DFT results

Calculations on SrSc2In3 intermetallic (P4/mmm) with PBEsol yield a calculated energy gap of 0.0 eV.
Calculations on mercury(I) sulfate (P2/c) with HSE06 yield a calculated energy gap of 3.1 eV.
Calculations on carbon tetrafluoride phase II (at 2 gigapascals) with PBEsol+D3(BJ) yield a calculated energy gap of 10.5 eV.
With r²SCAN, we obtain for As1 C2 Ge1 Ti4 (P-6m2) a calculated energy gap of 0.0 eV.
With evGW0, we obtain for NaSbTe2 (R-3m) a calculated energy gap of 1.3 eV. Experiment gives NaSbTe2 (alloy, Fm-3m) a band gap of 0.47 eV.
Calculations on a (100) slab of Co3PtPd2 intermetallic (C2/m) (16.4 Å slab) with PBEsol yield a calculated energy gap of 0.0 eV.
Calculations on Al1 Ge1 Ni5 (P4/mmm) with HSE06 (remark: doubtful: it relaxed to a cell whose proportions differ from the given one's by over 8%) yield a calculated energy gap of 0.0 eV.
Calculations on Ge1 Li2 Mo1 N4 (I-4) with HSE06 yield a calculated energy gap of 2.8 eV.
Calculations on Br7 Ga1 Se1 (Pc) with r2SCAN+rVV10 yield a calculated energy gap of 2.4 eV.
Calculations on Ag2 Ge1 Te4 Zn1 (I-4) with r2SCANh yield a calculated energy gap of 0.9 eV.
With r2SCAN+rVV10, we obtain for a (110) slab of TiMnIrZn intermetallic (F-43m) (6.3 Å slab) (remark: doubtful) a calculated energy gap of 0.0 eV.
Calculations on Hg2 Pb2 Se3 Te1 (P3m1) with TASK yield a calculated energy gap of 0.8 eV.
Calculations on the cesium sodium thallium bromide Cs2NaTlBr6 (Fm-3m) with HSE06 yield a calculated energy gap of 1.9 eV.
Calculations on Y4SnGeSe2 (P2/m) with LAK yield a calculated energy gap of 0.0 eV.
Calculations on the gold iridium selenide AuIrSe2 (R-3m) with M05 yield a calculated energy gap of 2.9 eV.
With revPBE, we obtain for corundum-type rhodium(III) oxide a calculated energy gap of 0.6 eV. In the lab, Rh2O3 (R-3c) shows a band gap of 1.4 eV (I).
With HSE12s, we obtain for the hafnium tin titanium sulfide HfSn2TiS8 (C2/m) a calculated energy gap of 1.0 eV.
With HSE12, we obtain for Rh5Ni intermetallic (P4/mmm) a calculated energy gap of 0.0 eV.
Calculations on SrPtAl6 intermetallic (P4/mmm) with OFR2 yield a calculated energy gap of 0.0 eV.